We ran r2SCAN+U on Br6Cs3U in P2_1/c and found that its magnetic moment per atom is 0.30 μB/atom.

When a Cr substitutional on Ta (6-fold site) in NTa in P-62m (16.7% Cr substitution) is calculated with PBEsol+SOC, the density of states within about 0.4 eV of the Fermi energy is 0.348 states/eV per atom, the net spin magnetisation per cell is 1.249 Bohr magnetons, the largest on-site spin moment is 1.419 Bohr magnetons and the maximum magnitude of the site-projected orbital moment is 0.033 Bohr magnetons.

We ran r2SCAN+rVV10 on Ga2MgS2Se2 in R-3m (300 K) and found that its median vg (heat carriers, highest-κ direction) is 2.0 km/s and its median τ of heat-carrying phonons along the κ_max direction is 29 ps.

We ran revTPSS on GeHfMg4O8 in F-43m and found that its heat of formation is -2.72 eV/atom.

We ran r²SCAN on CsLuO8Se2 in P-3 and found that its average Bader volume per Cs atom is 37.4 Å3, its average Bader volume per Lu atom is 12.0 Å3, its average Bader volume per Se atom is 8.5 Å3 and its average Bader volume per O atom is 18.2 Å3.

We ran r2SCAN+SOC on p-type transport in AlClO in Pmmn and found that its peak τ-scaled power factor σS²/τ at 300 K is 17 ×10¹⁰ W/(m K² s), its peak τ-scaled power factor σS²/τ at 600 K is 38 ×10¹⁰ W/(m K² s) and its peak τ-scaled power factor σS²/τ at 900 K is 61 ×10¹⁰ W/(m K² s).

When Ga2O6Ti7 in C2/m (600 K) is calculated with r²SCAN, the frequency at 50% cumulative lattice thermal conductivity is 90 cm^-1 and the frequency at 90% cumulative lattice thermal conductivity is 227 cm^-1.

We ran r2SCAN+rVV10 on MnTe6V5 in P-31m and found that its average volume per atom is 22.9 Å3/atom.

We ran HSE on GeRb4SnZn2 in Amm2 and found that its calculated lowest direct bandgap is 0.86 eV, its calculated E_gap with SO coupling is 0.76 eV and its calculated direct band gap with SOC is 0.86 eV.

We ran r²SCAN on GeS8V4 in I-4m2 and found that its Vzz at the Ge nucleus is 0.29 ×10²¹ V/m², its ηQ(Ge) is 0.00, its magnitude of e²qQ/h at the Ge site is 1.36 MHz, its highest-frequency Ge NQR line is 0.226 MHz, its Vzz at the V nucleus is -1.99 ×10²¹ V/m² and its ηQ(V) is 0.39.

When fergusonite LuNbO4 in C2/c is calculated with r²SCAN, the static k value is 20.1. As measured, it has a static permittivity of 17.4 (ceramic, microwave frequency (GHz)).

When Ni2Si2Ta in I4/mmm (in the HfNi2Si2 lattice) is calculated with HSE, the calculated band-gap energy is 0.00 eV.

When O9Sr4Ta2 in P-3c1 is calculated with an estimate of Ce³⁺'s light (PBEsol ΔSCF and a learned potential's force constants, scaled to measurement), the predicted energy of the 5d–4f luminescence of Ce³⁺ is 2.55 eV.

We ran r²SCAN on AgNb3O8 in Cm and found that its effective electron mass in the b direction is 0.69 m_0, its effective mass mn* for electrons 12° away from the c axis is 1.2 m_0 and its me* at 12° from the (100) plane normal is 5.7 m_0.

When CrOTi3 in Pm-3m is calculated with r²SCAN, the D_calc is 5.06 g/cm^3, the decomposition energy ΔEd (compound minus competing phases) is 134 meV atom⁻¹, the cohesive energy Ec is 5.17 eV/atom and the DOS at the Fermi level is 0.87 per eV per atom.

We ran r2SCAN+U+rVV10 on O1-NiO2 in P-3m1 (at 600 K) and found that its frequency at 50% cumulative lattice thermal conductivity for 100 nm grains is 203 cm^-1 and its frequency at 90% cumulative lattice thermal conductivity for 100 nm grains is 383 cm^-1.